DFT results

When C₅H₁₃NO (space group P2₁2₁2₁) is calculated with r²SCAN+rVV10, the volume per atom is 7.4 Å³/atom. As measured, C5H13NO (P212121) has a volume of 8.01 Å³/atom (100 K, diffraction).
When AuAg₅Sc₆ (space group Cmmm) is calculated with r2SCAN, the L* is 64, the a* coordinate in CIELAB color space is 12, the b* is -3 and the colour coordinate C* (CIELAB) is 12.
When holes in C4H8BNaO4 (space group C2/c) is calculated with HSE06 + spin-orbit coupling, the maximum S²σ/τ at 300 K is 8.1 ×10¹⁰ W/(m K² s), the maximum S²σ/τ at 600 K is 12 ×10¹⁰ W/(m K² s) and the maximum S²σ/τ at 900 K is 12 ×10¹⁰ W/(m K² s).
We ran r2SCAN on MgCoNi (space group Imma) (remark: metallic, and in good metals electrons carry most of the heat) and found that its Pugh's ratio B/G is 2.04, its compressional wave velocity is 5.96 km/s, its transverse acoustic velocity is 3.24 km/s, its Debye velocity is 3.62 km/s, its Θ_D is 456 K and its κ_ph,min is 1.2 W/m-K.
We ran r2SCAN on In₁₁PdLa₃ (space group P4/mmm) and found that its bandwidth of hyperbolic dispersion is 0.00 eV and its mean imaginary part of the interband dielectric function from 800 to 2500 nm is 47.
We ran r²SCAN+rVV10 on PuKTeSe (space group R3m) and found that its local magnetic moment on Pu is 4.86 μ_B, its local magnetic moment on Te is -0.08 μ_B and its local magnetic moment on Se is -0.07 μ_B.
We ran PET-OMat-S (machine-learned potential) on Co₂LaMgP₂ (space group P3̄m1) and found that its lowest optical phonon frequency at Γ (imaginary shown as negative) is 105.5 cm-1.
We ran r2SCAN on Zn₂RhMgSr (space group P4/mmm) and found that its ρλ along the worst axis is 18.4 ×10⁻¹⁶ Ω m².
When electrons in SeS2 (space group P1) is calculated with r²SCAN + spin-orbit coupling, the Seebeck coefficient α for a doping density of 1e+18/cm³ at 600 K is -612 uV/K, the Seebeck coefficient α for a doping density of 1e+19/cm³ at 600 K is -415 uV/K, the Seebeck coefficient α for a doping density of 1e+20/cm³ at 600 K is -232 uV/K and the Seebeck coefficient α for a doping density of 1e+21/cm³ at 600 K is -108 uV/K.
When filled skutterudite Ru₄LaSb₁₂ is calculated with vdW-DF3-opt2, the elastic stiffness constant C33 is 197 GPa, the elastic stiffness constant C44 is 39.6 GPa and the elastic stiffness constant C66 is 39.6 GPa.
When ordered Ti₂Ga₂.₅Al₀.₅ (space group P4/m) is calculated with r2SCAN, the formation energy per atom is -0.51 eV/atom.
When InPdKCl₆ (space group P312) is calculated with r²SCAN+rVV10 shifted to the HSE06 gap, the long-wavelength refractive index is 1.80, the electronic contribution to the dielectric constant is 3.24, the real part of the complex refractive index at 589 nm is 1.85, the birefringence in the long-wavelength limit is 0.044, the birefringence at 589 nm is 0.059 and the constringence is 17.